Simulation summary

Crystal	Space group	Case	measured	Method	Remark	Result
orthorhombic AsCMo3	No. 63	biaxially strained by +0.5% in the (001) plane	-	MACE-MPA-0 (machine-learned potential)	-	cell volume per atom 13.2 Å³ per atom
hexagonal YInO3 (yttrium indium oxide)	No. 194	-	-	r²SCAN	-	pressure coefficient of the band gap dE_g/dP 26.9 meV/GPa; calculated derivative of the band gap with respect to ln V -4.26 eV; incompressibility K 158 GPa
tetragonal Al2GeSe	No. 122	point defect Se_i, growth conditions most conducive to defect formation	-	r2SCAN with HSE06 band edges	further charges may be stable	defect formation energy ΔHD,q (q = 0, EF = EV) 2.87 eV; defect formation energy ΔHD,q (q = -1, EF = EV) 4.76 eV; defect formation energy ΔHD,q (q = -2, EF = EV) 6.22 eV
Mn3O4	I41/amd	at 300 K	-	r2SCAN+U	-	κL along a in a single 100 nm grain 10 W/m-K; κL along b in a single 100 nm grain 10 W/m-K; phonon thermal conductivity in the c direction inside one 100 nm grain 4.7 W/m-K
orthorhombic Mg2OSe	No. 59	holes in the valence band	-	HSE06+SOC	-	900 K Seebeck coefficient when doped to 1e+18 carriers per cubic centimeter 700 μV/K; 900 K Seebeck coefficient when doped to 1e+19 carriers per cubic centimeter 502 μV/K; 900 K Seebeck coefficient when doped to 1e+20 carriers per cubic centimeter 303 μV/K; 900 K Seebeck coefficient when doped to 1e+21 carriers per cubic centimeter 105 μV/K
BiAlO3 (11-20)/CaF2 (110)	-	-	-	r2SCAN+rVV10	-	shortest interfacial contact distance 2.26 angstrom
orthorhombic BaGeSe2	No. 26	-	-	r2SCAN+rVV10	-	average Bader charge of Ba 1.41 e; average Bader charge of Ge 0.56 e; average Bader charge of Se -0.99 e
monoclinic CSe5V4	No. 12	-	-	r²SCAN	-	V-3d N(EF) per eV per V atom 0.48; C-2p N(EF) per eV per C atom 0.023; Se-4p N(EF) per eV per Se atom 0.10
MgAu5	C2/m	-	-	r²SCAN	-	44 component of the elastic stiffness tensor in Voigt notation 24.0 GPa; 55 component of the elastic stiffness tensor in Voigt notation 20.3 GPa; 66 component of the elastic stiffness tensor in Voigt notation 27.8 GPa; 15 component of the elastic stiffness tensor in Voigt notation 8.7 GPa; 25 component of the elastic stiffness tensor in Voigt notation -7.1 GPa; 35 component of the elastic stiffness tensor in Voigt notation -1.4 GPa
triclinic BrCl3W	No. 2	-	-	r2SCAN+U+rVV10	-	average vibrational frequency of the tungsten atoms 128 cm-1; average vibrational frequency of the bromine atoms 137 cm-1; average vibrational frequency of the chlorine atoms 193 cm-1
tetragonal AgBaBi2Mg	No. 119	-	-	r2SCAN+rVV10	-	total DOS at the Fermi energy calculated with SOC 0.31 per eV per atom
orthorhombic Cl5K2LiSn	No. 36	-	-	r2SCAN+rVV10	-	calculated minimum direct band gap with spin-orbit coupling 2.93 eV
monoclinic CsV3O8 (cesium trivanadate)	No. 11	-	-	r²SCAN	-	electron DOS effective mass 4.6 mₑ; conduction-band effective DOS at 300 K 2.5e+20 cm^-3; gap to the next-higher conduction band 0.33 eV; hole effective mass mp* 9.1 mₑ; m*_DOS,h 9.2 mₑ; effective valence band density of states (300 K) 7e+20 cm^-3
tetragonal HI2Na	No. 140	-	-	SevenNet-0 (machine-learned potential)	-	lowest optical-branch frequency at the BZ center (negative for an imaginary mode) -1268 cm-1
tetragonal Ge4Ni3RhSr2	No. 115	-	-	r²SCAN	-	saturation magnetic polarisation Js 0.028 T; spin polarisation at the Fermi level 9 %
monoclinic B4In2Ir5	No. 8	-	-	r²SCAN	-	44 component of the elastic stiffness tensor in Voigt notation 62.4 GPa; 66 component of the elastic stiffness tensor in Voigt notation 51.1 GPa; 35 component of the elastic stiffness tensor in Voigt notation -6.7 GPa
tetragonal FrGa9Rb2	No. 119	-	-	HSE06	-	calculated smallest valence-to-conduction band separation at the same k-point 0.74 eV; calculated band gap including spin-orbit coupling 0.46 eV; calculated minimum direct band gap with spin-orbit coupling 0.73 eV
Rh4Bi4Se3S	R3	-	-	HSE06	-	calculated E_gap 0.84 eV
orthorhombic PbSe (lead(II) selenide)	No. 63	neutral point defect Vac_Pb, Pb-rich limit	-	r2SCAN+rVV10	-	change in total magnetic moment 0.0 Bohr magnetons
orthorhombic MnO5Sr2Ti	No. 46	-	-	r2SCAN+U	-	K/G 2.00; longitudinal sound velocity 6.46 km/s; vt 3.54 km/s; average speed of sound 3.94 km/s; Debye temperature (ΘD) 491 K; minimum lattice thermal conductivity 1.3 W/m-K
monoclinic CaWO4 (calcium tungsten oxide)	No. 13	biaxially strained by -1.6% in the (100) plane	unstrained CaWO4 (I41/a): volume = 13.02 Å³/atom (298 K, diffraction)	vdW-DF-cx	-	cell volume per atom 12.3 Å³ per atom
hexagonal GeLa2Ni2Si	No. 187	-	-	PET-OMat-S (machine-learned potential)	-	lowest optical-branch frequency at the BZ center (negative for an imaginary mode) 71.04 cm-1
V4WRu	P4/mmm	-	-	GGA-PBEsol	-	formation energy from the elements -0.22 eV/atom
monoclinic K3SSc3Se2Te3	No. 8	under uniaxial strain of +0.8% in the [100] direction	-	HSE06	-	calculated E_gap 1.66 eV
Pt2Bi2Te	P21/m	-	-	r2SCAN+rVV10	-	D(EF) 0.45 per eV per atom
trigonal As2O3 (arsenic(III) oxide)	No. 159	P = 7.5 GPa	As2O3 (claudetite) at ambient pressure: refractive index = 1.92 (at 589 nm, anisotropic crystal); As2O3 (claudetite, P21/c) at ambient pressure: size of the birefringence = 0.14 (greatest minus least index)	r2SCAN+D3(BJ)	-	average high-frequency dielectric constant 4.999; direction-averaged n(0) 2.236; ne − no 0.216
KPd2Bi2	C2/m	-	-	r2SCAN+rVV10	-	formation energy from the elements -0.36 eV/atom
monoclinic NiS4V2	No. 12	-	-	r²SCAN	-	bulk modulus K 81 GPa
orthorhombic CZGS	-	holes in the valence band	-	HSE06+SOC	-	900 K Seebeck coefficient when doped to 1e+18 carriers per cubic centimeter 680 μV/K; 900 K Seebeck coefficient when doped to 1e+19 carriers per cubic centimeter 482 μV/K; 900 K Seebeck coefficient when doped to 1e+20 carriers per cubic centimeter 292 μV/K; 900 K Seebeck coefficient when doped to 1e+21 carriers per cubic centimeter 144 μV/K
ScZn6Zr2	-	slab cut parallel to the (10-10) plane, ~13 Å slab cut parallel to {11-20} of the hexagonal parent structure, with Li occupying the outermost Zn sites	-	HSE06	-	vacuum work function 4.16 eV
ErWO4Cl	C2/m	-	-	r²SCAN	elastically unstable	44 component of the elastic stiffness tensor in Voigt notation 17.0 GPa; 55 component of the elastic stiffness tensor in Voigt notation 37.7 GPa; 66 component of the elastic stiffness tensor in Voigt notation 0.9 GPa; 15 component of the elastic stiffness tensor in Voigt notation 10.1 GPa; 25 component of the elastic stiffness tensor in Voigt notation -0.1 GPa; 35 component of the elastic stiffness tensor in Voigt notation -4.2 GPa
monoclinic C10H8N2	No. 14	P = 1.5 GPa	-	HSE06+D3	-	longest center-to-vertex distance in the N coordination polyhedron 1.168 angstrom; ΔV/V -10.46 %